DFT results

* aluminum nitride: LDA (remark: without LO-TO splitting) highest zone-center phonon frequency 732 cm-1; vs experimental value: AlN (F-43m): highest zone-centre phonon 646 cm⁻¹ (film, infrared spectroscopic ellipsometry)
* trigonal BaAgCuS2 in P3m1: r2SCAN volume 22.4 Å³/atom